Simulation summary

Within r²SCAN, Y2Zr2N3 [C2/m, No. 12] is found to have a pressure derivative of the highest mode frequency of 4.5 cm-1/GPa, a mode Grüneisen parameter γ(ω_max) of 1.33, a γ_min for phonon modes with ω ≥ 50 cm-1 of 0.66 and a K of 156 GPa.

NiO [Fm-3m] was studied in r²SCAN+U, where its pressure derivative of the highest mode frequency equals 4.5 cm-1/GPa, its mode Grüneisen parameter γ(ω_max) equals 2.48, its γ_min for phonon modes with ω ≥ 50 cm-1 equals 2.48 and its K equals 213 GPa. Experimentally, NiO (Fm-3m) has a bulk modulus of 191 GPa.

rhombohedral antimony telluride [R-3m, No. 166] was studied in r²SCAN+rVV10, where its pressure derivative of the highest mode frequency equals 1.9 cm-1/GPa, its mode Grüneisen parameter γ(ω_max) equals 0.31, its γ_min for phonon modes with ω ≥ 50 cm-1 equals 0.1 and its K equals 28 GPa. In the lab, it shows a bulk modulus of 40 GPa (equation of state with B' = 4.0).

BaMg4Ge3 [P4/mmm, No. 123] was studied in r²SCAN, where its pressure derivative of the highest mode frequency equals 6.1 cm-1/GPa, its mode Grüneisen parameter γ(ω_max) equals 1.02, its γ_min for phonon modes with ω ≥ 50 cm-1 equals 1.0 and its K equals 52 GPa.

Y2VO5 [P212121, No. 19] was studied in r²SCAN+U, where its pressure derivative of the highest mode frequency equals 1.8 cm-1/GPa, its mode Grüneisen parameter γ(ω_max) equals 0.35, its γ_min for phonon modes with ω ≥ 50 cm-1 equals -1.4 and its K equals 155 GPa.

Within r²SCAN, ScFe2Si2 [Pbcm, No. 57] is found to have a pressure derivative of the highest mode frequency of 5.5 cm-1/GPa, a mode Grüneisen parameter γ(ω_max) of 1.64, a γ_min for phonon modes with ω ≥ 50 cm-1 of 0.9 and a K of 146 GPa.

FeTa2O6 [P42/mnm] was studied in r²SCAN+U, where its pressure derivative of the highest mode frequency equals 4.4 cm-1/GPa, its mode Grüneisen parameter γ(ω_max) equals 1.01, its γ_min for phonon modes with ω ≥ 50 cm-1 equals -6.4 and its K equals 205 GPa.

Within r²SCAN, GaAl3N4 [Pm, No. 6] is found to have a pressure derivative of the highest mode frequency of 4.1 cm-1/GPa, a mode Grüneisen parameter γ(ω_max) of 1.15, a γ_min for phonon modes with ω ≥ 50 cm-1 of -0.21 and a K of 208 GPa.

RbTa(PO4)2 [C2/m, No. 12] was studied in r²SCAN, where its pressure derivative of the highest mode frequency equals 6.1 cm-1/GPa, its mode Grüneisen parameter γ(ω_max) equals 0.11, its γ_min for phonon modes with ω ≥ 50 cm-1 equals -1.0 and its K equals 24 GPa.

Within r²SCAN+U, grattarolaite (Fe3O3(PO4)) is found to have a pressure derivative of the highest mode frequency of 5.1 cm-1/GPa, a mode Grüneisen parameter γ(ω_max) of 0.72, a γ_min for phonon modes with ω ≥ 50 cm-1 of -1.03 and a K of 153 GPa.

Ni5Ir [P-62m, No. 189] was studied in r²SCAN, where its pressure derivative of the highest mode frequency equals 3.0 cm-1/GPa, its mode Grüneisen parameter γ(ω_max) equals 2.65, its γ_min for phonon modes with ω ≥ 50 cm-1 equals 1.8 and its K equals 240 GPa.

NbIr [P4/mmm, No. 123] was studied in r²SCAN, where its pressure derivative of the highest mode frequency equals 2.1 cm-1/GPa, its mode Grüneisen parameter γ(ω_max) equals 2.75, its γ_min for phonon modes with ω ≥ 50 cm-1 equals 2.75 and its K equals 274 GPa. In experiments on it, the bulk modulus is 301 GPa (CuAu type).

wollastonite (calcium metasilicate) [P-1, No. 2] was studied in r²SCAN, where its pressure derivative of the highest mode frequency equals 6.3 cm-1/GPa, its mode Grüneisen parameter γ(ω_max) equals 0.60, its γ_min for phonon modes with ω ≥ 50 cm-1 equals -2.9 and its K equals 101 GPa. Measurements on CaSiO3 (perovskite, Pm-3m) find a bulk modulus of 246 GPa (third-order Birch-Murnaghan fit, X-ray diffraction compression).

Within r²SCAN+rVV10, zirconium silicon telluride [P4/nmm, No. 129] is found to have a pressure derivative of the highest mode frequency of 4.7 cm-1/GPa, a mode Grüneisen parameter γ(ω_max) of 0.50, a γ_min for phonon modes with ω ≥ 50 cm-1 of -0.1 and a K of 36 GPa. Experimentally, it has a bulk modulus of 40.9 GPa (single crystal, high-pressure single-crystal X-ray diffraction).